Simulation summary

tetragonal Al₂Cu₂PdNiZr₂ (space group P4̄m2, tetragonal) | DFT (r2SCAN) | CIE L* 70 | CIELAB a* (+ red, − green) 2 | b* value -2 | CIELAB chroma C* 3
GaAlSb2 (space group I-42d) | r²SCAN+rVV10 | average linear TEC at T = 1000 K 6.2 ppm/K | average linear TEC at T = 1300 K 6.2 ppm/K
cubic CaGeO₃ perovskite (space group Pm3̄m, cubic) | DFT (r2SCAN) (remark: without LO-TO splitting) | highest-frequency Γ mode without LO–TO splitting 713 1/cm
Ag7AlF12 (space group P-1) | DFT (r2SCAN) | electron effective mass at 2° from the a axis 1.7 mₑ | effective electron mass at 6° to the b* axis 5.8 mₑ
monoclinic Al₃Se₂S (space group C2/m, monoclinic), C2/m order | PET-MAD-S 1.6 (machine-learned potential) | B_0 66 GPa
rhombohedral In₄Ti₇ (space group R3̄m, rhombohedral) | BEEF-vdW (remark: doubtful) | magnetization M 0.14 μ_B/atom
orthorhombic RuNb₃ (space group Cmcm, orthorhombic) | DFT (r2SCAN) | number of electrons in occupied 4d states per Nb atom 4.2 | band center ε_4d − E_F of occupied Nb states -2.26 eV | number of electrons in occupied 4d states per Ru atom 7.2 | band center ε_4d − E_F of occupied Ru states -2.95 eV
La2Pd6AlB (space group R-3m) | DFT (r2SCAN) | ρ × λ (worst axis) 30.1 ×10⁻¹⁶ Ω m²
tetragonal PdIrCo₂ (space group P4/mmm, tetragonal) | DFT (r2SCAN) | magnetization M 1.36 μ_B/atom
orthorhombic CrErB₄ (space group Pbam, orthorhombic) | DFT (r2SCAN) | elastic constant C44 218 GPa | elastic constant C55 215 GPa | elastic constant C66 244 GPa
(102) tetragonal CdCu₂SiSe₄ surface (space group I4̄2m, tetragonal), outermost layer Se, subsurface Cu₂CdSiSe₂ | DFT (r2SCAN) | azimuthally averaged tensile surface stress 0.5 N/m
SnO₂(110) with a SrCN₂(011̄2) overlayer | r²SCAN+rVV10 | ideal work of separation (W_sep) 1.53 J/m2 | shortest interatomic distance across the interface 2.18 angstrom | interface dipole (ID) -2.58 eV
rhombohedral Sc₇NiBr₁₂ (space group R3̄, rhombohedral) | r²SCAN+rVV10 | theoretical smallest valence-to-conduction band separation at the same k-point 0.38 eV
monoclinic LaAcAg₂Se₄ (space group P2/m, monoclinic) | DFT-PBEsol | theoretical band gap E_g 1.38 eV
Ba2Mn2F11 (space group P32) | r²SCAN+U shifted to the HSE06 gap | refractive index at 589 nm (E ⊥ c) 1.66 | real part of the refractive index for E ∥ c at 589 nm 1.69
orthorhombic Sc₃As₂S (space group Immm, orthorhombic), -2% biaxial strain in the (100) plane | DFT (LDA) (remark: doubtful: the average over energy may be far from the value at the Fermi level itself, and can even change the other way) | DOS near E_F (about ±0.2 eV) 0.288 states/eV per atom
MgAg2Sb (space group P4/mmm) | DFT (r2SCAN) | unscreened Drude plasma energy 6.21 eV | smallest principal Drude plasma energy ħω_p 5.90 eV | ħω of the lowest plasmon 11.83 eV | solar absorptivity of the opaque material 39 % | visible transmittance T_vis at a film thickness of 10 nm 15 % | hyperbolic bandwidth 0.00 eV
KAgMn2Br6 (space group C2/c) | r²SCAN+U+rVV10 | mean atomic volume 31.7 Å^3/atom
α-VTeO₄, at 300 K | r²SCAN+U+rVV10 | κ_L 5.5 W m-1 K-1 | lattice thermal conductivity without isotope scattering 5.6 W m-1 K-1 | polycrystalline lattice thermal conductivity (100 nm grain size) 3.8 W m-1 K-1 | lattice heat diffusivity 2.3 mm²/s | heat capacity at constant volume (C_v) 2.37 MJ/(m³ K) | mode-heat-capacity-weighted average anharmonic linewidth as a percentage of frequency 1.4
orthorhombic Sn₂AgBaS₄ (space group Cmcm, orthorhombic) | hybrid DFT (HSE06) | theoretical band gap with SOC 0.00 eV
La3Ni4P4 (space group Immm) | DFT (r2SCAN) | elastic constant C11 231 GPa | elastic constant C12 67.4 GPa | elastic constant C13 80.6 GPa | elastic constant C22 194 GPa | elastic constant C23 86.2 GPa | elastic constant C33 187 GPa
cubic SnNiMn (space group F4̄3m, cubic) | DFT (r2SCAN) | theoretical density 7.52 g/cm³ | energy relative to the most stable decomposition products -5 meV per atom | cohesion energy 3.91 eV/atom | DOS(E_F) 0.60 per eV per atom
Mn3Pt (space group P-4m2), +1.5% biaxial strain in the (100) plane | PBEsol+SOC | theoretical band gap E_g 0.00 eV; vs experiment: unstrained Mn3Pt (cubic L1_2, Pm-3m): band gap 0 eV (metallic, no gap)
CdP2 (space group R3m) | optPBE-vdW | mean atomic volume 23.5 Å^3/atom; vs experiment: CdP2 (Pna21): volume 23.07 Å³/atom (diffraction)
Zn(0001) on top of C-ended MoC(0001) (tungsten carbide structure) | r²SCAN+rVV10 | separation work 3.28 J/m2 | work of adhesion W_ad (at most 2γ_metal) 1.15 J/m2 | Young–Dupré contact angle 0 deg | interfacial spacing d 1.77 angstrom
monoclinic Ag₂IrBa₄ (space group C2/m, monoclinic) | DFT (r2SCAN) | intensity reflection coefficient at 450 nm 45 % | intensity reflection coefficient at 550 nm 43 % | intensity reflection coefficient at 633 nm 46 % | intensity reflection coefficient at 650 nm 46 %
(100) tetragonal RuRb₂Cl₄Br₂ surface (space group I4/mmm, tetragonal), 3.6 Å film | DFT (r2SCAN) | surface ionization potential (IP) 6.02 eV
tetragonal Cu₃Ni₁₂Fe (space group P4/mmm, tetragonal) | DFT (r2SCAN) | minimum iron–nickel bond distance d_min 2.47 angstrom | minimum nickel–copper bond distance d_min 2.47 angstrom | first-neighbor distance r(Ni–Ni) 2.47 angstrom
trigonal Fe₂Cr (space group P3̄m1, trigonal) | DFT (r2SCAN) | shear modulus μ 99 GPa | Young's modulus E 253 GPa
Ta4C2AsP (space group P-6m2) | DFT (r2SCAN) | CIE L* 77 | CIELAB a* (+ red, − green) 0.00 | b* value 6 | CIELAB chroma C* 6
SrBi2PbO6 (space group R3), on the lattice of SrBi2TiO6 | hybrid DFT (HSE06) | theoretical minimum vertical band gap 3.232 eV | median optical transition energy 7.223 eV
monoclinic PtZnCa₂O₆ (space group P2₁/c, monoclinic) | DFT (r2SCAN) | minimum platinum–oxygen bond distance d_min 1.96 angstrom | minimum zinc–oxygen bond distance d_min 2.03 angstrom | minimum calcium–oxygen bond distance d_min 2.30 angstrom